Calculated properties

Sr2YFe3O8 in P4/mmm / hybrid DFT (HSE06) / theoretical E_gap 2.34 eV
Ti3VC3 in Cmcm / DFT-PBEsol / E_form -0.78 eV per atom
BaCuScS3 in Cmcm / DFT (r2SCAN) / magnetic moment per atom 0.00 μ_B/atom
MgAg2TiS4 in I-4, substitutional bromine on the sulfur site, substituted fraction x = 1/16 / hybrid DFT (HSE06) / substitutional energy 0.17 eV
strontium hexaboride in Pm-3m / r2SCAN+D3 / mean atomic volume 10.4 A^3/atom
NaCl-type gallium nitride, ε_biax = -0.75% in the (110) plane / PET-OMat-S (machine-learned potential) / strain energy 1.695 meV per atom / mean in-plane normal stress in the tension-positive convention -3.709 GPa
Ir2Pt in Cmcm, (010) surface, 11.6 Å film / HSE12s / electron work function 5.79 eV
tetragonal thallium indium ditelluride / DFT (r2SCAN) / E_form -0.50 eV per atom
CaBi2O4 in Imma, electrons as charge carriers / HSE06 + spin-orbit coupling / (S²σ/τ)_max at T = 300 K 9.4 ×10¹⁰ W/(m K² s) / (S²σ/τ)_max at T = 600 K 20 ×10¹⁰ W/(m K² s) / (S²σ/τ)_max at T = 900 K 25 ×10¹⁰ W/(m K² s)
orthorhombic dysprosium orthoferrite, (001) surface plane, terminated by O over 2 O and Dy / r2SCAN+U / surface energy γ 1.53 J/m^2
monoclinic InVO4 in C2/m / r2SCAN0 / mean atomic volume 13.5 A^3/atom; vs lab value: InVO4 (Cmcm): volume = 13.53 Å³/atom (diffraction)
Co2Sn3Te3 in R-3, (4-3-11) surface plane, ISPIN = 1 / DFT (r2SCAN) (remark: may be polar) / surface energy γ 0.79 J/m^2
PbCrSbO6 in P-31c / r2SCAN+U shifted to the HSE06 gap / refractive index n (λ → ∞) 2.32 / high-frequency dielectric constant ε_∞ 5.38 / RI at 589 nm 2.51 / birefringence Δn at long wavelengths 0.090 / Δn at 589 nm 0.016 / photon energy hν at the 1 per micron onset of direct absorption 1.60 eV
GaAl2 in Pnma / DFT (r2SCAN) / imaginary part of the interband dielectric function at 0.5 eV 221 / imaginary part of the interband dielectric function at 0.75 eV 77 / imaginary part of the interband dielectric function at 1 eV 39 / imaginary part of the interband dielectric function at 1.25 eV 38 / imaginary part of the interband dielectric function at 1.5 eV 42 / imaginary part of the interband dielectric function at 2 eV 24
BaLaCuS3 in Pnma / DFT (r2SCAN) / mean atomic volume 24.6 A^3/atom
strontium tellurate in Pbcn, oxygen monovacancy, Wyckoff 8d, x = 0.21, y = 0.33, z = 0.13 / r2SCAN with HSE06 band edges (remark: further charges may be stable) / free-to-bound emission linewidth at 300 K (electron capture in charge state +1) 0.73 eV